Calculations on BaFeRhP2 (space group I-4m2) (+0.5% uniaxial strain along [001]) with BLYP yield a density of states N(E) averaged over approximately E$_{F}$ ± 0.2 eV of 0.435 states/eV per atom. Calculations on GaHf$_{2}$Zn (space group Fm$\bar{3}$m, no. 225) with r²SCAN+SOC yield a density of states N(E) averaged over approximately E$_{F}$ ± 0.2 eV of 0.768 states/eV per atom and an average band velocity magnitude at E$_{F}$ of 3.875 10⁵ m/s. With HISS, we obtain for TiIrCuAl6 (space group P4mm) a density of states N(E) averaged over approximately E$_{F}$ ± 0.2 eV of 0.294 states/eV per atom. With LAK, we obtain for HgKRbSb (space group P$\bar{6}$m2, no. 187) a density of states N(E) averaged over approximately E$_{F}$ ± 0.2 eV of 0.564 states/eV per atom. Calculations on AlPtSc (space group P$\bar{6}$2m, no. 189) with r2SCAN meta-GGA yield a density of states N(E) averaged over approximately E$_{F}$ ± 0.2 eV of 0.663 states/eV per atom. Calculations on Ca$_{2}$Cu$_{2}$Sn (space group Cmmm, no. 65) (with the lattice vectors of Y$_{2}$Cu$_{2}$Sn) with DFT (PBEsol) yield a density of states N(E) averaged over approximately E$_{F}$ ± 0.2 eV of 0.523 states/eV per atom, a free-carrier plasma energy averaged over all directions of 5.088 eV and a directionally averaged resistivity–mean free path product of 12.99 10⁻¹⁶ Ω m². With MS1, we obtain for FeMn$_{2}$Nb (space group P4/mmm, no. 123) (with the lattice vectors of NbRu$_{2}$Fe) a density of states N(E) averaged over approximately E$_{F}$ ± 0.2 eV of 1.075 states/eV per atom, an average band velocity magnitude at E$_{F}$ of 2.874 10⁵ m/s, a spin polarization near the Fermi level of -56.63 % and a maximum atom-resolved spin moment of 2.790 μ_B. With PBEsol+SOC, we obtain for MgNiPtZn (space group F-43m) a density of states N(E) averaged over approximately E$_{F}$ ± 0.2 eV of 0.477 states/eV per atom. With HSE06 hybrid DFT, we obtain for the (100) surface of RuIr5 (space group Cmmm) (3.8 Å film) a density of states N(E) averaged over approximately E$_{F}$ ± 0.2 eV of 1.393 states/eV per atom. With MS2, we obtain for Br$_{6}$K$_{2}$Ta (space group Fm$\bar{3}$m, no. 225) ((001)-plane biaxial strain: +1.5%) a density of states N(E) averaged over approximately E$_{F}$ ± 0.2 eV of 1.016 states/eV per atom. Calculations on Rh$_{2}$Ta (space group Cmmm, no. 65) ((001)-plane biaxial strain: +1.6%) with HSEsol+SOC yield a density of states N(E) averaged over approximately E$_{F}$ ± 0.2 eV of 0.299 states/eV per atom, an E$_{strain}$ of 10.16 meV/atom and a half-trace of the in-plane stress tensor (compression negative) of 6.806 GPa. Calculations on CTe$_{2}$ (space group Cmce, no. 64) (under an applied pressure of 6 GPa) with r²SCAN+D3(BJ) yield a density of states N(E) averaged over approximately E$_{F}$ ± 0.2 eV of 0.194 states/eV per atom. Calculations on Rh4Zn3Sn (space group I4/mmm) with optB88-vdW yield a density of states N(E) averaged over approximately E$_{F}$ ± 0.2 eV of 0.322 states/eV per atom. With HSEsol, we obtain for MnNi7 (space group Fm-3m) (at 8 GPa) a density of states N(E) averaged over approximately E$_{F}$ ± 0.2 eV of 0.419 states/eV per atom, a spin polarization near the Fermi level of -47.87 % and a maximum atom-resolved spin moment of 3.796 μ_B. With HSE06 hybrid DFT, we obtain for B1 SSc ([001] axis strained uniaxially by -0.75%) a density of states N(E) averaged over approximately E$_{F}$ ± 0.2 eV of 0.415 states/eV per atom, an average band velocity magnitude at E$_{F}$ of 9.251 10⁵ m/s, an E$_{strain}$ of 0.754 meV/atom and a uniaxial stress σ (positive in tension) of -1.913 GPa. With DFT (PBEsol), we obtain for AgSn (space group P6/mmm) (remark: doubtful) a density of states N(E) averaged over approximately E$_{F}$ ± 0.2 eV of 0.421 states/eV per atom. With DFT (PBEsol), we obtain for NbO (space group Pm$\bar{3}$m, no. 221) (under an applied pressure of 5 GPa) a density of states N(E) averaged over approximately E$_{F}$ ± 0.2 eV of 0.371 states/eV per atom, a free-carrier plasma energy averaged over all directions of 5.688 eV and a directionally averaged resistivity–mean free path product of 9.844 10⁻¹⁶ Ω m². With DFT (PBEsol), we obtain for ZnPb4SeTe4 (space group Imm2) (on the lattice of ZnHg4SeTe4) a density of states N(E) averaged over approximately E$_{F}$ ± 0.2 eV of 0.206 states/eV per atom. With WC, we obtain for N$_{2}$Zn$_{2}$Zr (space group P$\bar{3}$m1, no. 164) (with the lattice vectors of Mg$_{2}$ZrN$_{2}$) a density of states N(E) averaged over approximately E$_{F}$ ± 0.2 eV of 0.108 states/eV per atom. Calculations on RhGa (space group Pm-3m) (on the lattice of CoGa) with r²SCAN+SOC yield a density of states N(E) averaged over approximately E$_{F}$ ± 0.2 eV of 0.282 states/eV per atom, an average band velocity magnitude at E$_{F}$ of 6.077 10⁵ m/s, a free-carrier plasma energy averaged over all directions of 5.827 eV and a directionally averaged resistivity–mean free path product of 13.31 10⁻¹⁶ Ω m². Calculations on Ge$_{2}$NiPtSi$_{2}$ (space group R$\bar{3}$m, no. 166) ([0001] axis strained uniaxially by -1.2%) with optPBE-vdW yield a density of states N(E) averaged over approximately E$_{F}$ ± 0.2 eV of 0.335 states/eV per atom. With HSE06 hybrid DFT, we obtain for Al$_{3}$Mo$_{2}$ (space group I4/mmm, no. 139) ((001)-plane biaxial strain: +1.2%) a density of states N(E) averaged over approximately E$_{F}$ ± 0.2 eV of 0.289 states/eV per atom, an E$_{strain}$ of 4.217 meV/atom and a half-trace of the in-plane stress tensor (compression negative) of 3.573 GPa. With optB88-vdW, we obtain for L10 CoPt (space group P4/mmm) a density of states N(E) averaged over approximately E$_{F}$ ± 0.2 eV of 1.151 states/eV per atom, an average band velocity magnitude at E$_{F}$ of 3.795 10⁵ m/s, a spin polarization near the Fermi level of -63.58 % and a maximum atom-resolved spin moment of 1.838 μ_B. In the lab, CoPt (P4/mmm) shows an ordered moment of 1.7 μB (for Co, on a powder). Calculations on MoN$_{5}$Zr$_{4}$ (space group R$\bar{3}$m, no. 166) with DFT (PBEsol) yield a density of states N(E) averaged over approximately E$_{F}$ ± 0.2 eV of 0.444 states/eV per atom.